Calculated properties

compound  space group  system  theory  volume [Å³ per atom]  measured
intermetallic W3Pb  Pm-3n, No. 223  under biaxial strain of +1.5% in the (111) plane  r2SCAN meta-GGA  18  -
Y4Ga2O9  Pbcn  -  r2SCAN meta-GGA  13  -
kagome-staircase Ni3V2O8  -  -  MACE-MPA-0 (machine-learned potential)  11  volume 10.70 Å³/atom (299 K, diffraction)
intermetallic MgAg4Ga3  C2/m, No. 12  -  r2SCAN meta-GGA  17  -
Zn2SiO4  R-3, No. 148  -  revTPSS  13  volume 12.46 Å³/atom (diffraction)
intermetallic ScNi  Pm-3m, No. 221  -  revPBE+D3  15  volume 15.94 Å³/atom (diffraction)
antifluorite Mg2C  -  -  r2SCAN meta-GGA  13  -
YCrF6  R-3  -4.5% biaxial strain in the (0001) plane  HSE06 hybrid DFT  16  -